BaSrCoUO6 (space group P42/n, no. 86) | r2SCAN+U | density: 7.16 g/cm³ | energy above competing phases: 17 meV/atom
platinum disulphide (PtS2) (space group Fd-3m, no. 227) | DFT-HSE06 | volume: 21 Å³ per atom [expt.: PtS2 (P-3m1): volume 18.26 Å³/atom (diffraction)]
Ba2F5 (space group Ibam, no. 72) | DFT-r2SCAN | log moment slope with log volume: 0.08 | hydrostatic bulk modulus: 60.8 GPa
PdSi3P4 (space group I-42m) | DFT-r2SCAN (remark: signs depend on the cell's orientation) | second-harmonic coefficient (d14): -20.7 pm/V
Ba2AuAs (space group Fm-3m) | DFT-r2SCAN (remark: without LO-TO splitting) | highest zone-center phonon frequency: 102 cm⁻¹
Cs2CdBr2F2 (space group I4/mmm, no. 139) | r2SCAN+rVV10 shifted to the HSE06 gap | refractive index at long wavelengths: 1.72 | electronic permittivity: 2.96 | refractive index at 589 nm: 1.75 | birefringence at long wavelengths: 0.083 | birefringence at 589 nm: 0.094 | Abbe number: 40
Tl3CdMn2F9 (space group P-3m1, no. 164) | r2SCAN+U | net magnetic moment: 0.0 μB per atom
InPb2Bi (space group P4/mmm), (111) surface | r2SCAN+rVV10 | surface energy: 0.4 J/m²
CaLa2Pd4Al3 (space group P-4m2, no. 115) | DFT-r2SCAN | volume: 21 Å³ per atom
rhombohedral MgCN2 (01-12) with a rhombohedral MoS2 (0001) overlayer | r2SCAN+rVV10 with HSE06 band edges | valence offset (film less substrate): 0.723 eV | conduction offset (film less substrate): -2.89 eV
Y2Pd2Ge (space group C2/c) | DFT-r2SCAN | nearest neighbours (Pd–Ge): 2.63 Å | nearest neighbours (Y–Pd): 2.88 Å
Pt4Ni3 (space group R3, no. 146), FM ordering | DFT-r2SCAN | calculated band gap: 0.0 eV
PdSnTe3 (space group C2/m, no. 12) | r2SCAN+rVV10 | energy above hull: 119 meV/atom | cohesive energy: 3.29 eV/atom | density: 6.20 g/cm³ | formation energy with spin-orbit coupling: -0.197 eV/atom
schafarzikite-type NiSb2O4, 600 K | r2SCAN+U | lattice thermal conductivity: 1.6 W/(m K) | isotopically pure lattice thermal conductivity: 1.6 W/(m K) | lattice thermal conductivity in 100 nm grains: 1.5 W/(m K) | lattice thermal diffusivity: 0.63 mm²/s | isochoric heat capacity: 2.57 MJ/(m³ K) | heat capacity weighted anharmonic linewidth percent of frequency: 5.0
CaZnGe2O6 (space group C2/c, no. 15), 300 K | DFT-r2SCAN | lattice thermal conductivity: 6.0 W/(m K) | isotopically pure lattice thermal conductivity: 6.1 W/(m K) | lattice thermal conductivity in 100 nm grains: 4.0 W/(m K) | lattice thermal diffusivity: 2.6 mm²/s | isochoric heat capacity: 2.31 MJ/(m³ K) | heat capacity weighted anharmonic linewidth percent of frequency: 2.0
Ti7NbN8 (space group Fm-3m, no. 225) | DFT-r2SCAN | bulk modulus: 301 GPa